DFT results

BaHgS2 (No. 26) | r2SCAN+rVV10 shifted to the HSE06 gap | static refractive index n(0): 2.47 | clamped-ion dielectric permittivity ε(∞): 6.11 | refractive index n (λ = 589 nm): 2.88 | Δn(λ → ∞): 0.083 | Δn at 589 nm: 0.188 | direct-transition absorption onset at α = 1 × 10⁴ cm⁻¹: 2.05 eV
LaYInCd (F-43m) | DFT (r2SCAN) | lowest zone-center optical phonon frequency (negative if imaginary): 88.72 cm-1
F5OSSm3 (No. 6) | DFT (r2SCAN) | electron effective mass along [010]: 0.37 m_0 | me*[100]: 1.1 m_0 | effective mass of electrons along the ab-plane normal: 1.2 m_0
Ba2Pt4AgAs3 (P-4m2) | DFT (r2SCAN) | density of states at the Fermi level with spin-orbit coupling: 0.44 per eV per atom
Al11BLa12O48Sc8 (No. 82), site: La1 | PBEsol ΔSCF, scaled to measurement | estimated energy of the first Ce³⁺ 4f–5d absorption band: 2.21 eV
AlGa2Ho4Si2 (No. 12) | DFT (r2SCAN) | atomic volume: 21.3 Å^3/atom
P4/mmm TiAl(001) on P63/mmc SrCuAs(10-10) | r2SCAN+rVV10 | closest atomic contact across the interface: 2.41 Å | interfacial dipole energy: 1.02 eV
PrSeTe2 (No. 63) | r2SCAN+rVV10 | imaginary part of the interband dielectric function at 3 eV: 3.0 | imaginary part of the interband dielectric function at 5 eV: 10